WSSe, two-dimensional (2D) nanosheet / PBE / calculated minimum direct band gap: 1.850 eV
rock-salt RbBr (space group Fm-3m) / GW (G0W0 from PBE) / calculated minimum direct band gap: 6.781 eV [experiment: band gap = 7.4 eV (rocksalt)]
Ga3AlN4 (space group #121) / GLLB-SC / calculated minimum direct band gap: 3.816 eV [experiment: Ga3AlN4 (alloy, P63mc): band gap = 3.95 eV (film, 106 nm, 300 K, spectroscopic ellipsometry)]
rock-salt ZnO, at 3 GPa / LDA / calculated minimum direct band gap: 2.393 eV [experiment: ZnO (P63mc) at ambient pressure: band gap = 3.37 eV (300 K)]
CdMgTe2 (space group P3m1) / HSE06@PBE / calculated minimum direct band gap: 2.111 eV
GeSiC2 (space group #187), at 4 GPa / rev-vdW-DF2 / calculated minimum direct band gap: 1.462 eV
zinc-blende CdSe / r²SCAN / calculated minimum direct band gap: 1.024 eV [experiment: band gap = 1.68 eV (zincblende, 298 K)]
LiI (space group #194) / GW (G0W0 from PBE) / calculated minimum direct band gap: 6.036 eV [experiment: LiI (rock salt, Fm-3m): band gap = 6.1 eV (mostly low-temperature values)]
ScInN2 (space group #156), (0001)-plane biaxial strain: +3.6% / PBE / calculated minimum direct band gap: 0.828 eV
GaBAsSb (space group #160), (0001)-plane biaxial strain: +1.6% / PBEsol / calculated minimum direct band gap: 0.615 eV
2H-CuGaO2 (space group P63/mmc) / AM05 / calculated minimum direct band gap: 1.563 eV [experiment: CuGaO2 (Pna21): band gap = 1.47 eV (powder, diffuse reflectance absorption edge)]
Ruddlesden-Popper Ba2SnO4 (space group I4/mmm), +0.8% uniaxial strain along [001] / PBEsol / calculated minimum direct band gap: 3.074 eV